Computed values

Tl2SrI4 in I4/mmm was studied in r2SCAN+rVV10, harmonic, where its first phonon band gap edge ratio from r2SCAN (upper/lower, 1 when there is no gap) equals 1, its zero-point vibrational energy (ZPVE) from the r2SCAN meta-GGA equals 10.8 meV per atom and its vibrational contribution to the entropy at 298 K using the r²SCAN functional equals 413.7 J/(mol K).

Within r2SCAN+rVV10, harmonic, In2Al2Si3O10 in Fdd2, no. 43 is found to have a first phonon band gap edge ratio from r2SCAN (upper/lower, 1 when there is no gap) of 1.07, a zero-point vibrational energy (ZPVE) from the r2SCAN meta-GGA of 86.7 meV per atom and a vibrational contribution to the entropy at 298 K using the r²SCAN functional of 342 J/(mol K).

LiPb2O2Cl in Cm, no. 8 was studied in r2SCAN+rVV10, harmonic, where its first phonon band gap edge ratio from r2SCAN (upper/lower, 1 when there is no gap) equals 1.36, its zero-point vibrational energy (ZPVE) from the r2SCAN meta-GGA equals 43.4 meV per atom and its vibrational contribution to the entropy at 298 K using the r²SCAN functional equals 190.8 J/(mol K).

Within r2SCAN, harmonic, MgZrGe in Pnma, no. 62 (element: Ge) is found to have a first phonon band gap edge ratio from r2SCAN (upper/lower, 1 when there is no gap) of 1.15, a zero-point vibrational energy (ZPVE) from the r2SCAN meta-GGA of 35.9 meV per atom, a vibrational contribution to the entropy at 298 K using the r²SCAN functional of 88.8 J/(mol K), a mean vibration frequency of germanium atoms with the r²SCAN meta-GGA of 165 1/cm, a ⟨F⟩_Ge (r²SCAN) of 131 N/m and a r2SCAN rms vibrational amplitude of Ge per Cartesian direction at 0 K of 0.04 Å.

Within r2SCAN+rVV10, harmonic, Ti2Os in I4/mmm, no. 139 is found to have a first phonon band gap edge ratio from r2SCAN (upper/lower, 1 when there is no gap) of 1, a zero-point vibrational energy (ZPVE) from the r2SCAN meta-GGA of 38.1 meV per atom, a vibrational contribution to the entropy at 298 K using the r²SCAN functional of 83.7 J/(mol K) and a r2SCAN harmonic phonon heat capacity at 298 K of 68.7 J/(mol K).

α-Li2O was studied in r2SCAN, harmonic, where its first phonon band gap edge ratio from r2SCAN (upper/lower, 1 when there is no gap) equals 1, its phonon cutoff frequency from r2SCAN equals 745 1/cm, its min ω_opt(Γ) (r2SCAN, < 0 if imaginary) equals 459 1/cm and its r2SCAN harmonic phonon heat capacity at 298 K equals 51.3 J/(mol K). When Li2O (Fm-3m) is measured, the heat capacity is 54.09 J/(mol K) (298.15 K, evaluated compilation).

CaBeF4 in I4_1/a, no. 88 was studied in r2SCAN, harmonic, where its first phonon band gap edge ratio from r2SCAN (upper/lower, 1 when there is no gap) equals 1.03, its zero-point vibrational energy (ZPVE) from the r2SCAN meta-GGA equals 67.3 meV per atom and its vibrational contribution to the entropy at 298 K using the r²SCAN functional equals 114.0 J/(mol K).

IrSbS in Pca21 (element: Sb) was studied in r2SCAN, harmonic, where its first phonon band gap edge ratio from r2SCAN (upper/lower, 1 when there is no gap) equals 1.08, its zero-point vibrational energy (ZPVE) from the r2SCAN meta-GGA equals 39.6 meV per atom, its vibrational contribution to the entropy at 298 K using the r²SCAN functional equals 84.3 J/(mol K), its mean vibration frequency of antimony atoms with the r²SCAN meta-GGA equals 178 1/cm, its ⟨F⟩_Sb (r²SCAN) equals 252 N/m and its r2SCAN rms vibrational amplitude of Sb per Cartesian direction at 0 K equals 0.03 Å.

Cs2ThBr6 in Fm-3m, no. 225 was studied in r2SCAN+rVV10, harmonic, where its first phonon band gap edge ratio from r2SCAN (upper/lower, 1 when there is no gap) equals 1.15, its zero-point vibrational energy (ZPVE) from the r2SCAN meta-GGA equals 15.1 meV per atom, its vibrational contribution to the entropy at 298 K using the r²SCAN functional equals 487.8 J/(mol K) and its r2SCAN harmonic phonon heat capacity at 298 K equals 220.5 J/(mol K).

Ba3MgS3Cl2 in P63/mcm was studied in r2SCAN+rVV10, harmonic, where its first phonon band gap edge ratio from r2SCAN (upper/lower, 1 when there is no gap) equals 1, its zero-point vibrational energy (ZPVE) from the r2SCAN meta-GGA equals 28.2 meV per atom and its vibrational contribution to the entropy at 298 K using the r²SCAN functional equals 328.5 J/(mol K).

HoFeO3 perovskite (element: O) was studied in harmonic phonons (r2SCAN, with PBEsol+U's Born charges), where its first phonon band gap edge ratio from r2SCAN (upper/lower, 1 when there is no gap) equals 1.02, its zero-point vibrational energy (ZPVE) from the r2SCAN meta-GGA equals 60.4 meV per atom, its vibrational contribution to the entropy at 298 K using the r²SCAN functional equals 103.5 J/(mol K), its r2SCAN harmonic phonon heat capacity at 298 K equals 99.5 J/(mol K), its average O-projected phonon frequency (r2SCAN) equals 415 1/cm and its ⟨F⟩_O (r²SCAN) equals 178 N/m.

Within r2SCAN+rVV10, harmonic, KBaP in F-43m, no. 216 (element: Ba) is found to have a first phonon band gap edge ratio from r2SCAN (upper/lower, 1 when there is no gap) of 1.12, a zero-point vibrational energy (ZPVE) from the r2SCAN meta-GGA of 23.0 meV per atom, a vibrational contribution to the entropy at 298 K using the r²SCAN functional of 123.0 J/(mol K), a r2SCAN harmonic phonon heat capacity at 298 K of 72.3 J/(mol K), a mean vibration frequency of barium atoms with the r²SCAN meta-GGA of 76 1/cm and a single-axis r.m.s. atomic displacement √⟨u²⟩ of Ba at T = 298 K (r2SCAN with van der Waals correction) of 0.122 Å.

PdCl2 in C2/m, no. 12 was studied in r2SCAN+rVV10, harmonic, where its first phonon band gap edge ratio from r2SCAN (upper/lower, 1 when there is no gap) equals 1.33, its zero-point vibrational energy (ZPVE) from the r2SCAN meta-GGA equals 35.1 meV per atom and its vibrational contribution to the entropy at 298 K using the r²SCAN functional equals 101.7 J/(mol K). As measured, PdCl2 (phase not stated) has a standard entropy of 104.1 J/(mol K) (298.15 K).

Within r2SCAN+rVV10, harmonic, ZnBe2Br6 in Pmm2, no. 25 is found to have a first phonon band gap edge ratio from r2SCAN (upper/lower, 1 when there is no gap) of 1.1, a zero-point vibrational energy (ZPVE) from the r2SCAN meta-GGA of 36.2 meV per atom, a vibrational contribution to the entropy at 298 K using the r²SCAN functional of 318.6 J/(mol K) and a r2SCAN harmonic phonon heat capacity at 298 K of 202.5 J/(mol K).

Within r2SCAN, harmonic, Zr2ReTc3 in R-3m is found to have a first phonon band gap edge ratio from r2SCAN (upper/lower, 1 when there is no gap) of 1, a zero-point vibrational energy (ZPVE) from the r2SCAN meta-GGA of 27.8 meV per atom and a vibrational contribution to the entropy at 298 K using the r²SCAN functional of 211.8 J/(mol K).

CsBaI3 in P4/nmm, no. 129 was studied in r2SCAN+rVV10, harmonic, where its first phonon band gap edge ratio from r2SCAN (upper/lower, 1 when there is no gap) equals 1, its zero-point vibrational energy (ZPVE) from the r2SCAN meta-GGA equals 11.6 meV per atom, its vibrational contribution to the entropy at 298 K using the r²SCAN functional equals 282.5 J/(mol K) and its r2SCAN harmonic phonon heat capacity at 298 K equals 123.5 J/(mol K).

BeSiN2 in P-4m2, no. 115 was studied in r2SCAN, harmonic, where its first phonon band gap edge ratio from r2SCAN (upper/lower, 1 when there is no gap) equals 1, its zero-point vibrational energy (ZPVE) from the r2SCAN meta-GGA equals 118.6 meV per atom and its vibrational contribution to the entropy at 298 K using the r²SCAN functional equals 27.6 J/(mol K).

antifluorite Li2Te in Fm-3m was studied in r2SCAN, harmonic, where its first phonon band gap edge ratio from r2SCAN (upper/lower, 1 when there is no gap) equals 2.08, its zero-point vibrational energy (ZPVE) from the r2SCAN meta-GGA equals 39.8 meV per atom, its vibrational contribution to the entropy at 298 K using the r²SCAN functional equals 89.4 J/(mol K) and its r2SCAN harmonic phonon heat capacity at 298 K equals 67.5 J/(mol K).

LiBC in P63/mmc was studied in r2SCAN, harmonic, where its first phonon band gap edge ratio from r2SCAN (upper/lower, 1 when there is no gap) equals 1, its zero-point vibrational energy (ZPVE) from the r2SCAN meta-GGA equals 118.4 meV per atom and its vibrational contribution to the entropy at 298 K using the r²SCAN functional equals 24.9 J/(mol K).

cubic EuCl2 was studied in harmonic phonons (r2SCAN+rVV10, with PBE+U's Born charges), where its first phonon band gap edge ratio from r2SCAN (upper/lower, 1 when there is no gap) equals 1, its zero-point vibrational energy (ZPVE) from the r2SCAN meta-GGA equals 24.6 meV per atom, its vibrational contribution to the entropy at 298 K using the r²SCAN functional equals 118.5 J/(mol K) and its r2SCAN harmonic phonon heat capacity at 298 K equals 72.0 J/(mol K). In the lab, EuCl2 (Pnma) shows a heat capacity of 75.21 J/(mol K) (298 K, adiabatic calorimetry).

LiPtH2 in P4/mmm, no. 123 was studied in r2SCAN, harmonic, where its first phonon band gap edge ratio from r2SCAN (upper/lower, 1 when there is no gap) equals 1.4, its zero-point vibrational energy (ZPVE) from the r2SCAN meta-GGA equals 104.1 meV per atom and its vibrational contribution to the entropy at 298 K using the r²SCAN functional equals 72.0 J/(mol K).

ScRhH3 in Cmcm, no. 63 was studied in r2SCAN, harmonic, where its first phonon band gap edge ratio from r2SCAN (upper/lower, 1 when there is no gap) equals 2.47, its zero-point vibrational energy (ZPVE) from the r2SCAN meta-GGA equals 132.0 meV per atom and its vibrational contribution to the entropy at 298 K using the r²SCAN functional equals 68.5 J/(mol K).

LaPt2Si2 in P4/nmm, no. 129 was studied in r2SCAN, harmonic, where its first phonon band gap edge ratio from r2SCAN (upper/lower, 1 when there is no gap) equals 1.8, its zero-point vibrational energy (ZPVE) from the r2SCAN meta-GGA equals 32.6 meV per atom and its vibrational contribution to the entropy at 298 K using the r²SCAN functional equals 176.0 J/(mol K).

Within r2SCAN, harmonic, zircon-type ThGeO4 (element: Th) is found to have a first phonon band gap edge ratio from r2SCAN (upper/lower, 1 when there is no gap) of 1.3, a zero-point vibrational energy (ZPVE) from the r2SCAN meta-GGA of 66.4 meV per atom, a vibrational contribution to the entropy at 298 K using the r²SCAN functional of 124.8 J/(mol K), a mean vibration frequency of thorium atoms with the r²SCAN meta-GGA of 131 1/cm, a ⟨F⟩_Th (r²SCAN) of 302 N/m and a r2SCAN rms vibrational amplitude of Th per Cartesian direction at 0 K of 0.0265 Å.

Nd2SbTe3 in P-4m2, no. 115 was studied in r2SCAN+rVV10, harmonic, where its first phonon band gap edge ratio from r2SCAN (upper/lower, 1 when there is no gap) equals 1, its zero-point vibrational energy (ZPVE) from the r2SCAN meta-GGA equals 19.2 meV per atom and its vibrational contribution to the entropy at 298 K using the r²SCAN functional equals 262.2 J/(mol K).

KMgP in P4/nmm, no. 129 was studied in r2SCAN, harmonic, where its first phonon band gap edge ratio from r2SCAN (upper/lower, 1 when there is no gap) equals 1, its phonon cutoff frequency from r2SCAN equals 366 1/cm, its r2SCAN frequency of the lowest optical mode at Γ (imaginary modes shown as negative) equals 108 1/cm, its r2SCAN harmonic phonon heat capacity at 298 K equals 68.7 J/(mol K), its mean vibration frequency of potassium atoms with the r²SCAN meta-GGA equals 112 1/cm and its r2SCAN rms vibrational amplitude of K per Cartesian direction at 298 K equals 0.137 Å.

Zr2Te3Br in P3m1 was studied in r2SCAN+rVV10, harmonic, where its first phonon band gap edge ratio from r2SCAN (upper/lower, 1 when there is no gap) equals 1, its zero-point vibrational energy (ZPVE) from the r2SCAN meta-GGA equals 22.3 meV per atom, its vibrational contribution to the entropy at 298 K using the r²SCAN functional equals 247.8 J/(mol K) and its r2SCAN harmonic phonon heat capacity at 298 K equals 145.2 J/(mol K).

Within r2SCAN, harmonic, Li2CaF4 in I4/mmm, no. 139 is found to have a first phonon band gap edge ratio from r2SCAN (upper/lower, 1 when there is no gap) of 1, a zero-point vibrational energy (ZPVE) from the r2SCAN meta-GGA of 56.4 meV per atom and a vibrational contribution to the entropy at 298 K using the r²SCAN functional of 139.3 J/(mol K).

Within r2SCAN, harmonic, TaIrGe in F-43m, no. 216 (element: Ge) is found to have a first phonon band gap edge ratio from r2SCAN (upper/lower, 1 when there is no gap) of 1.05, a zero-point vibrational energy (ZPVE) from the r2SCAN meta-GGA of 31.4 meV per atom, a vibrational contribution to the entropy at 298 K using the r²SCAN functional of 96.6 J/(mol K), a r2SCAN harmonic phonon heat capacity at 298 K of 70.5 J/(mol K), a mean vibration frequency of germanium atoms with the r²SCAN meta-GGA of 194 1/cm and a r2SCAN rms vibrational amplitude of Ge per Cartesian direction at 298 K of 0.063 Å.

Within r2SCAN, harmonic, NaTm2AgTe4 in C2/m, no. 12 (element: Ag) is found to have a first phonon band gap edge ratio from r2SCAN (upper/lower, 1 when there is no gap) of 1, a zero-point vibrational energy (ZPVE) from the r2SCAN meta-GGA of 17.0 meV per atom, a vibrational contribution to the entropy at 298 K using the r²SCAN functional of 396.0 J/(mol K), a mean vibration frequency of silver atoms with the r²SCAN meta-GGA of 30 1/cm and a ⟨F⟩_Ag (r²SCAN) of 8 N/m.

LiScO2 in I4_1/amd, no. 141 was studied in r2SCAN, harmonic, where its first phonon band gap edge ratio from r2SCAN (upper/lower, 1 when there is no gap) equals 1, its zero-point vibrational energy (ZPVE) from the r2SCAN meta-GGA equals 67.6 meV per atom and its vibrational contribution to the entropy at 298 K using the r²SCAN functional equals 66.8 J/(mol K).

AlB2 in P6/mmm, no. 191 was studied in r2SCAN, harmonic, where its first phonon band gap edge ratio from r2SCAN (upper/lower, 1 when there is no gap) equals 1, its zero-point vibrational energy (ZPVE) from the r2SCAN meta-GGA equals 94.6 meV per atom, its vibrational contribution to the entropy at 298 K using the r²SCAN functional equals 36.0 J/(mol K) and its r2SCAN harmonic phonon heat capacity at 298 K equals 47.1 J/(mol K). When it is measured, the standard entropy is 34.73 J/(mol K) (298.15 K) and the heat capacity is 43.64 J/(mol K) (298.15 K).